tetragonal AlIn2Se4 in I-42m / r2SCAN+rVV10 / colour CIELAB (L*): 53 / colour CIELAB (a*): 2 / colour CIELAB (b*): -6 / colour CIELAB (C*): 6
triclinic CdCuAg2Br6 in P1 / r2SCAN+rVV10 / net magnetic moment: 0.0 μB/atom
rhombohedral NbBiBa2O6 in R-3 / GW (G₀W₀@r2SCAN) / calculated least direct gap: 3.47 eV / quasiparticle weight at valence top: 0.77 / quasiparticle weight at conduction bottom: 0.79 / calculated band gap with spin-orbit coupling: 3.08 eV / calculated least direct gap with spin-orbit coupling: 3.12 eV; vs measured: NbBiBa2O6 (double perovskite, R-3): smallest direct gap = 3.24 eV (film, UV-vis transmission and reflection), band gap = 2.8 eV (film, 300 K, UV-vis-NIR absorption)
Co2AlSi3 in Pn-3m, (111) surface, no spin / r²SCAN / work function: 4.9 eV